Simulation summary

We ran r2SCAN on Na₂TiO₃ (C2/c, #15) (at 300 K) and found that its a-axis lattice thermal conductivity is 9.4 W/mK, its b-axis lattice thermal conductivity is 5.5 W/mK and its phonon thermal conductivity parallel to c is 11 W/mK.
When CsY(SeO₃)₂ (Pa3̄, #205) (at 300 K) is calculated with r2SCAN, the κ_ph is 0.95 W/mK, the isotope-pure lattice thermal conductivity (LTC) is 0.95 W/mK, the lattice contribution to the thermal conductivity with 100 nm grains is 0.82 W/mK, the lattice thermal diffusivity is 0.50 mm²/s, the heat capacity at constant volume (C_v) is 1.90 MJ/(m³ K) and the heat-capacity-weighted mean anharmonic linewidth relative to frequency (%) is 4.4.
We ran r²SCAN+U on perovskite erbium chromite (at 600 K) and found that its a-axis lattice thermal conductivity is 4.7 W/mK, its b-axis lattice thermal conductivity is 4.0 W/mK and its phonon thermal conductivity parallel to c is 4.2 W/mK.
We ran r²SCAN+U on SrMgNiF₆ (P3̄1c, #163) (at 300 K) and found that its κ_ph is 4.5 W/mK, its isotope-pure lattice thermal conductivity (LTC) is 4.5 W/mK, its lattice contribution to the thermal conductivity with 100 nm grains is 3.4 W/mK, its lattice thermal diffusivity is 1.7 mm²/s, its heat capacity at constant volume (C_v) is 2.56 MJ/(m³ K) and its heat-capacity-weighted mean anharmonic linewidth relative to frequency (%) is 2.4.
We ran r2SCAN on Be₂Sn₂As₃P (C2, #5) (at 300 K) and found that its a-axis lattice thermal conductivity is 24 W/mK, its b-axis lattice thermal conductivity is 25 W/mK and its phonon thermal conductivity parallel to c is 25 W/mK.
We ran r²SCAN+U on CaCrO(AsO4) (C2/c) (at 300 K) and found that its a-axis lattice thermal conductivity is 4.5 W/mK, its b-axis lattice thermal conductivity is 4.2 W/mK and its phonon thermal conductivity parallel to c is 4.7 W/mK.
We ran r²SCAN+rVV10 on CsTlY₂S₄ (P6̄m2, #187) (at 300 K) and found that its κ_ph is 2.7 W/mK, its isotope-pure lattice thermal conductivity (LTC) is 2.7 W/mK, its lattice contribution to the thermal conductivity with 100 nm grains is 2.0 W/mK, its lattice thermal diffusivity is 1.8 mm²/s, its heat capacity at constant volume (C_v) is 1.44 MJ/(m³ K) and its heat-capacity-weighted mean anharmonic linewidth relative to frequency (%) is 2.3.
We ran r²SCAN+U on Rb₂NaMnF₆ (I4/mmm, #139) (at 300 K) and found that its κ_ph is 1.6 W/mK, its isotope-pure lattice thermal conductivity (LTC) is 1.6 W/mK, its lattice contribution to the thermal conductivity with 100 nm grains is 1.4 W/mK, its lattice thermal diffusivity is 0.67 mm²/s, its heat capacity at constant volume (C_v) is 2.45 MJ/(m³ K) and its heat-capacity-weighted mean anharmonic linewidth relative to frequency (%) is 5.4.
When Na3WO4Cl (P4/nmm) (at 300 K) is calculated with r2SCAN, the κ_ph is 1.1 W/mK, the isotope-pure lattice thermal conductivity (LTC) is 1.1 W/mK, the lattice contribution to the thermal conductivity with 100 nm grains is 1.0 W/mK and the heat capacity at constant volume (C_v) is 2.08 MJ/(m³ K).
We ran r2SCAN on Mg₂Cr₃TiS₈ (R3̄m, #166) (at 300 K) and found that its κ_ph is 13 W/mK, its isotope-pure lattice thermal conductivity (LTC) is 13 W/mK, its lattice contribution to the thermal conductivity with 100 nm grains is 6.2 W/mK, its lattice thermal diffusivity is 6.8 mm²/s, its heat capacity at constant volume (C_v) is 1.90 MJ/(m³ K) and its heat-capacity-weighted mean anharmonic linewidth relative to frequency (%) is 0.74.
We ran r²SCAN+U on FeCO₃ (iron carbonate) (C2/c, #15) (at 600 K) and found that its κ_ph is 3.8 W/mK, its isotope-pure lattice thermal conductivity (LTC) is 3.8 W/mK, its lattice contribution to the thermal conductivity with 100 nm grains is 3.4 W/mK, its lattice thermal diffusivity is 1.1 mm²/s, its heat capacity at constant volume (C_v) is 3.50 MJ/(m³ K) and its heat-capacity-weighted mean anharmonic linewidth relative to frequency (%) is 3.4.
When CdP2 (P43212) is measured, the thermal conductivity is 15 W/(m K) (single crystal, 300 K). When CdP₂ (cadmium diphosphide) (I4₁22, #98) (at 300 K) is calculated with r2SCAN, the a-axis lattice thermal conductivity is 4.3 W/mK, the b-axis lattice thermal conductivity is 4.3 W/mK and the phonon thermal conductivity parallel to c is 7.0 W/mK.
We ran r2SCAN on ordered Ge₀.₇₅Si₀.₂₅ (P4̄m2, #115) (at 600 K) and found that its κ_ph is 26 W/mK, its isotope-pure lattice thermal conductivity (LTC) is 28 W/mK, its lattice contribution to the thermal conductivity with 100 nm grains is 11 W/mK, its lattice thermal diffusivity is 14 mm²/s, its heat capacity at constant volume (C_v) is 1.82 MJ/(m³ K) and its heat-capacity-weighted mean anharmonic linewidth relative to frequency (%) is 0.81.
When Mg₂CdS₃ (Fdd2, #43) (at 300 K) is calculated with r2SCAN, the κ_ph is 6.5 W/mK, the isotope-pure lattice thermal conductivity (LTC) is 6.6 W/mK, the lattice contribution to the thermal conductivity with 100 nm grains is 2.8 W/mK, the lattice thermal diffusivity is 4.2 mm²/s, the heat capacity at constant volume (C_v) is 1.57 MJ/(m³ K) and the heat-capacity-weighted mean anharmonic linewidth relative to frequency (%) is 1.2.
When PdTi₂S₆ (P1̄, #2) (at 300 K) is calculated with r²SCAN+rVV10, the a-axis lattice thermal conductivity is 16 W/mK, the b-axis lattice thermal conductivity is 2.7 W/mK and the phonon thermal conductivity parallel to c is 5.9 W/mK.
We ran r2SCAN on LuAsO₄ (lutetium arsenate) (I4₁/amd, #141) (at 300 K) and found that its a-axis lattice thermal conductivity is 9.7 W/mK, its b-axis lattice thermal conductivity is 9.7 W/mK and its phonon thermal conductivity parallel to c is 12 W/mK.